compound & space group & case & method & result & expt. \\
\hline
Bi1 Ga1 Ge3 Te6 & R3m & - & rVV10 & lowest optical phonon at the zone centre (negative if imaginary) 11.64 cm⁻¹ & - \\
In4AlP3Sb2 & Imm2 & at 4 GPa & SevenNet-0 (machine-learned potential) & lowest optical phonon at the zone centre (negative if imaginary) 30.54 cm⁻¹ & - \\
Cu2Sn2As3Sb & C2 & - & DFT-PBEsol & lowest optical phonon at the zone centre (negative if imaginary) 55.14 cm⁻¹ & - \\
Br1 Ca3 Cl1 S2 & Cm & - & DFT (LDA) & lowest optical phonon at the zone centre (negative if imaginary) 83.20 cm⁻¹ & - \\
Ag5 Pt1 & Cmmm & - & EAM (force field) & lowest optical phonon at the zone centre (negative if imaginary) 86.76 cm⁻¹ & - \\
Hf1 Se2 Te2 Zr1 & P$\bar{3}$m1 & - & r²SCAN+rVV10 & lowest optical phonon at the zone centre (negative if imaginary) 21.73 cm⁻¹ & - \\
Al3 As1 In1 P3 & Pmm2 & at 4.5 GPa & DFT-r2SCAN & lowest optical phonon at the zone centre (negative if imaginary) 72.49 cm⁻¹; mean electronic relative permittivity 7.926; long-wavelength refractive index (mean over directions) 2.815 & - \\
1T-stannic sulfide & - & +1.5% shear strain between [1-100] and [0001] & rev-vdW-DF2 & lowest optical phonon at the zone centre (negative if imaginary) 192.8 cm⁻¹; mean lattice thermal conductivity at 300 K 9.412 W/(m K); lattice thermal conductivity across the c axis at 300 K 13.07 W/(m K); mean lattice thermal conductivity at 300 K with a single isotope of each element 9.593 W/(m K) & SnS2 (P-3m1): thermal conductivity = 3.45 W/(m K) (nanostructure, 16 nm, in the basal plane, 295 K, microfabricated thermoelectric measurement platform) \\
B2 Br1 I5 & Pm & - & HSE06+D3 & lowest optical phonon at the zone centre (negative if imaginary) 17.77 cm⁻¹ & - \\
MgHgTe2 & P-4m2 & -1% biaxial strain in the (001) plane & PET-OMat-S+D3(BJ) (machine-learned potential) & lowest optical phonon at the zone centre (negative if imaginary) 22.07 cm⁻¹ & - \\
Cl6 Cu2 In1 Tl1 & R$\bar{3}$ & at 4 GPa & PET-OMat-S (machine-learned potential) & lowest optical phonon at the zone centre (negative if imaginary) 15.93 cm⁻¹ & - \\
MgCd2Zn2S5 & Imm2 & -0.5% biaxial strain in the (001) plane & PET-OMat-S (machine-learned potential) & lowest optical phonon at the zone centre (negative if imaginary) 43.38 cm⁻¹ & - \\